Calculations on Pr2SbO5F (P21/c) with r²SCAN yield a bulk modulus of 154 GPa. With r²SCAN, we obtain for PtCuO4 (I41md) a site moments (Pt) of 0.29 μB. With MN15, we obtain for SnAg2SrS3Se (P21) a median energy of the optical transitions of 7.712 eV. Calculations on beta-MnO2 ((001) plane strained biaxially by +1.5%) with SCAN yield a computed band gap of 0.47 eV. When unstrained MnO2 (P42/mnm) is measured, the band gap is 0.26 eV (powder).